- Co4Pd (space group Immm): EAM (force field) (remark: without LO-TO splitting) highest zone-center phonon 284 cm-1
- HgCdSeTe (space group R3m): DFT (PBE) (remark: without LO-TO splitting) highest zone-center phonon 149 cm-1
- InAl2P3 (space group Imm2): DFT (PBEsol) (remark: without LO-TO splitting) highest zone-center phonon 438 cm-1
- rock-salt lanthanum monophosphide, at 8 GPa: r2SCAN meta-GGA (remark: without LO-TO splitting) highest zone-center phonon 184 cm-1
- LiPd (space group P-6m2): PET-OMAD-S (machine-learned potential) (remark: without LO-TO splitting) highest zone-center phonon 410 cm-1
- Sc2Ge (space group P63/mmc): PET-OMAD-S (machine-learned potential) (remark: without LO-TO splitting) highest zone-center phonon 259 cm-1
- TiTaMo2 (space group P4mm): AM05 (remark: without LO-TO splitting) highest zone-center phonon 284 cm-1
- Ga2AlAs3 (space group I-4m2), +0.75% uniaxial strain along [100]: DFT (PBEsol) (remark: without LO-TO splitting) highest zone-center phonon 370 cm-1
- BiHg2F5 (space group Pmc21): r2SCAN meta-GGA (remark: without LO-TO splitting) highest zone-center phonon 458 cm-1
- BiAlO3 (space group P4mm): r2SCAN meta-GGA (remark: without LO-TO splitting) highest zone-center phonon 683 cm-1
- KYTe2 (space group R-3m): PET-OMAD-S (machine-learned potential) (remark: without LO-TO splitting) highest zone-center phonon 183 cm-1
- Ga3AlP4 (space group P3m1): DFT (PBEsol) (remark: without LO-TO splitting) highest zone-center phonon 443 cm-1
- TiNi2Pt (space group Fm-3m): r2SCAN meta-GGA (remark: without LO-TO splitting) highest zone-center phonon 203 cm-1
- SnSiC2 (space group P-4m2), +2.4% biaxial strain in the (001) plane: DFT (PBE) (remark: without LO-TO splitting) highest zone-center phonon 656 cm-1
- TaNb (space group Pm-3m): r2SCAN meta-GGA (remark: without LO-TO splitting) highest zone-center phonon 193 cm-1
- defect chalcopyrite CdAl2S4 (space group I-4): DFT (PBEsol) (remark: without LO-TO splitting) highest zone-center phonon 446 cm-1 [experiment: highest zone-centre phonon = 449 cm⁻¹ (single crystal, Raman scattering)]
- B1 lead monosulfide, at 1 GPa: DFT (PBEsol) (remark: without LO-TO splitting) highest zone-center phonon 77 cm-1 [experiment: PbS (Fm-3m) at ambient pressure: highest zone-centre phonon = 65 cm⁻¹ (at 300 K)]
- ScNi2 (space group Fd-3m): PET-OMAD-S (machine-learned potential) (remark: without LO-TO splitting) highest zone-center phonon 338 cm-1
- Na3LiWO5 (space group P-1): r2SCAN meta-GGA (remark: without LO-TO splitting) highest zone-center phonon 825 cm-1
- cassiterite (tin(IV) oxide): r2SCAN+rVV10 (remark: without LO-TO splitting) highest zone-center phonon 772 cm-1 [experiment: highest zone-centre phonon = 773 cm⁻¹ (rutile (cassiterite), Raman)]
- ZrCd2Al (space group Fm-3m): SevenNet-l3i5 (machine-learned potential) (remark: without LO-TO splitting) highest zone-center phonon 168 cm-1
- alpha-titanium (space group P63/mmc), -2.4% biaxial strain in the (0001) plane, other dimensions held: MEAM (force field) (remark: without LO-TO splitting) highest zone-center phonon 274 cm-1
- hcp Mg (space group P63/mmc), +0.5% biaxial strain in the (0001) plane: r2SCAN meta-GGA (remark: without LO-TO splitting) highest zone-center phonon 263 cm-1 [experiment: unstrained Mg (hcp, P63/mmc): highest zone-centre phonon = 7.23 THz (290 K, Γ3+ mode, from force-constant fit to measured phonon data)]
- Cs2ZrS2Cl2 (space group I4/mmm): r2SCAN meta-GGA (remark: without LO-TO splitting) highest zone-center phonon 255 cm-1
- alpha-elemental tin, at 6 GPa: GFN1-xTB (tight binding) (remark: without LO-TO splitting) highest zone-center phonon 237 cm-1 [experiment: Sn (diamond cubic (alpha-Sn), Fd-3m): highest zone-centre phonon = 198 cm⁻¹ (film, 300 K, Raman spectroscopy)]
- ScBiPo3 (space group C2/m): r2SCAN+rVV10 (remark: without LO-TO splitting) highest zone-center phonon 208 cm-1
- AgCuAl2 (space group Pmm2): MACE-MPA-0 (machine-learned potential) (remark: without LO-TO splitting) highest zone-center phonon 309 cm-1
- PbHfSe3 (space group Pnma): r2SCAN+rVV10 (remark: without LO-TO splitting) highest zone-center phonon 218 cm-1
- Ca2ScSbO6 (space group Fm-3m): r2SCAN+rVV10 (remark: without LO-TO splitting) highest zone-center phonon 882 cm-1
- Ru2GeHf (space group P4/mmm): DFT (PBEsol) (remark: without LO-TO splitting) highest zone-center phonon 237 cm-1
- hcp Cd (space group P63/mmc), at 3 GPa: DFT (PBEsol) (remark: without LO-TO splitting) highest zone-center phonon 111 cm-1
- Ac2MgZrO6 (space group P21/c): DFT (PBEsol) (remark: without LO-TO splitting) highest zone-center phonon 748 cm-1